Computed values

HfRhAs in Pnma
functional: r2SCAN meta-GGA
R at λ = 450 nm: 50 %
R at λ = 550 nm: 49 %
R at λ = 633 nm: 54 %
R at λ = 650 nm: 54 %

a-Si0.64Ca0.28Al0.08O0.458N0.815
functional: r2SCAN+rVV10
remark: a learned potential made the glass
density: 2.960 g/cc
Young's modulus: 152 GPa
mean number of nearest neighbours around a cation: 4.61
mean nearest-neighbour bond distance: 2.011 Å
formation energy E_f: -1.90 eV/atom

SnGeF6 in Fm-3m, (111) facet, half a plane of Sn termination above 3 F, from the bulk band edges
functional: HSE06 hybrid DFT
surface IP: 7.69 eV

Eu2H2IBr in P4mm
functional: r2SCAN+rVV10
energy above the ground-state hull: 5 meV/atom
E_coh: 3.53 eV/atom
density: 6.36 g/cc
formation energy per atom including spin-orbit coupling: -1.455 eV/atom

amorphous Si4O5N2, F on O's site, mean over sites
functional: r2SCAN meta-GGA
remark: the same calculation in HSE06 failed its lab check in oxides; a learned potential made the glass
(+1/0) level relative to the valence band maximum: 2.25 eV
(0/-1) level relative to the valence band maximum: 2.95 eV
(+1/-1) level relative to the valence band maximum: 2.60 eV

Pt3In0.25Zr0.75 in Pm-3m, randomly mixed alloy
functional: r2SCAN meta-GGA
ΔEf: -0.97 eV/atom

SrAu2Te2 in P-3m1, at 300 K
functional: r2SCAN+rVV10
third- to second-order force ratio F3/F2 in percent at classical thermal displacements: 27
100 × τ_4ph⁻¹/τ_total⁻¹ for heat-carrying modes: 27
coherence contribution to lattice thermal conductivity in percent: 11

MnAl5 in P-62m, +1.5% biaxial strain in the (0001) plane
functional: vdW-DF3-opt1
volume: 14.5 Å³/atom

LaAlTe3 in C2/m, at 300 K
functional: r2SCAN+rVV10
intragrain lattice thermal conductivity along a for a grain size of 100 nm: 0.96 W m-1 K-1
intragranular κ_lat along the b axis (grain size 100 nm): 1.2 W m-1 K-1
lattice thermal conductivity along the c axis within a single 100 nm grain: 1.2 W m-1 K-1

BaO3 in Aea2, (011) facet, half a plane of O termination above Ba, from the bulk band edges
functional: r2SCAN meta-GGA
surface EA: 0.92 eV

PdNb2S4Se2 in C2/m, +1% uniaxial strain along [010], other dimensions held
functional: HSE12s
electronic density of states near the Fermi level (within about 0.2 eV): 0.129 states/eV per atom

Mg4AuIn2 in I4/mmm
functional: r2SCAN meta-GGA
avg. Bader charge (Mg): 1.48 e
avg. Bader charge (Au): -3.31 e
avg. Bader charge (In): -1.31 e

a-(Ga2O3)0.905(MgO)0.095
functional: r2SCAN+rVV10
remark: a learned potential made the glass
κ_min (Cahill-Pohl, 300 K): 1.1 W m-1 K-1
Cahill-Pohl minimum thermal conductivity at high temperature: 1.2 W m-1 K-1
longitudinal elastic wave speed: 5.51 km/s
shear wave speed: 2.91 km/s

EuSn3I8 in R-3m
functional: r2SCAN+U
mean Eu spin magnetic moment including the spin polarization it induces: 6.96 μB

Sc3SeS2 in P-3m1, (01-12) facet
functional: r2SCAN meta-GGA
specific surface energy: 0.53 J m-2

NaZnP in P4/nmm, interstitial P
functional: HSE06 hybrid DFT
(+1/-1) level relative to the valence band maximum: 0.78 eV
(+1/-1) level's depth below the conduction band minimum: 0.99 eV

Zr6RuPd in I4/mmm
functional: r2SCAN meta-GGA
N(EF): 1.00 per eV per atom

CaBi2MnO6 in R3
functional: r2SCAN+U
average phonon frequency of the Ca atoms: 263 cm-1
average phonon frequency of the Bi atoms: 93 cm-1
average phonon frequency of the Mn atoms: 327 cm-1
average phonon frequency of the O atoms: 380 cm-1

MnGa2Br6Cl2 in C2/m
functional: r2SCAN+U+rVV10
Néel temperature: 1.7 K
T_ord (mean field): 2.4 K
paramagnetic Curie temperature θp: -2.4 K
width of the magnon spectrum: 0.25 meV
max. magnon speed: 0.17 km/s
lowest spin-wave speed c_min: 0.11 km/s

CdZnAs2 in Pca21
functional: HSE06 hybrid DFT
calculated band gap: 0.69 eV

In3Se2S in C2/m, neutral Se-on-S antisite, 36-atom cell
functional: HSE06+D3(BJ)
calculated largest energy gap near the Fermi level: 1.792 eV
calculated electronic gap between occupied and empty levels: 1.792 eV

Mg5Ga4 in C2/m
functional: r2SCAN meta-GGA
CIELAB lightness L*: 86
redness (a*): -3
CIELAB yellow-blue coordinate b*: -5
C* value in CIELAB color space: 6

Ca3Ni2V3O12 in I-42d
functional: r2SCAN+U
ΔEf: -2.61 eV/atom

tungsten(VI) dichloride dioxide in Pmc21, interstitial W, in equilibrium with the phases into which the crystal would decompose
functional: r2SCAN+rVV10 with HSE06 band edges
formation energy E_f of the defect with charge +6 for a Fermi level at the top of the valence band: -6.78 eV
formation energy E_f of the defect with charge +4 for a Fermi level at the top of the valence band: -5.91 eV
formation energy E_f of the defect with charge +3 for a Fermi level at the top of the valence band: -4.51 eV
formation energy E_f of the defect with charge +2 for a Fermi level at the top of the valence band: -1.95 eV

Sr2ZnBiAs in Cmc21, at 600 K
functional: r2SCAN+rVV10
median vg (heat carriers, highest-κ direction): 1.2 km/s
τ_median of heat carriers along the axis of largest κ: 4.5 ps

VRhIr in Cmcm
functional: r2SCAN meta-GGA
unscreened free-electron (Drude) plasma energy: 4.89 eV
smallest principal Drude plasma energy ħω_p: 3.74 eV
lowest plasmon energy: 11.42 eV
solar-weighted absorptance of an optically thick sample: 33 %
visible transmittance T_vis at a film thickness of 10 nm: 8 %
bandwidth of hyperbolic dispersion: 0.00 eV

CsUNpO6 in Imma
functional: r2SCAN meta-GGA
energy above the ground-state hull: 22 meV/atom
E_coh: 6.19 eV/atom
density: 6.72 g/cc
formation energy per atom including spin-orbit coupling: -3.163 eV/atom

BaBiCoO4 in P-1
functional: r2SCAN+U
size of the spin moment per cobalt atom with spin-orbit interaction included: 2.73 μB

Ba2Pd(PO4)2 in C2/m, mobile electrons
functional: r2SCAN with spin–orbit coupling
Seebeck coefficient S at T = 600 K and doping concentration 1e+18 cm⁻³: -753 uV/K
Seebeck coefficient S at T = 600 K and doping concentration 1e+19 cm⁻³: -554 uV/K
Seebeck coefficient S at T = 600 K and doping concentration 1e+20 cm⁻³: -355 uV/K
Seebeck coefficient S at T = 600 K and doping concentration 1e+21 cm⁻³: -147 uV/K

Sc2V3Si4 in P21/c
functional: r2SCAN meta-GGA
elastic stiffness C44: 103 GPa
elastic stiffness C55: 102 GPa
elastic stiffness C66: 132 GPa
elastic stiffness C15: -0.1 GPa
elastic stiffness C25: -9.1 GPa
elastic stiffness C35: -4.2 GPa

Ti5Ru4Ag in P4/mmm
functional: r2SCAN meta-GGA
ΔEf: -0.62 eV/atom

rutile VO2 in P42/mnm
functional: DFT (PBEsol)
volume: 9.6 Å³/atom
experiment: volume = 9.77 Å³/atom (diffraction)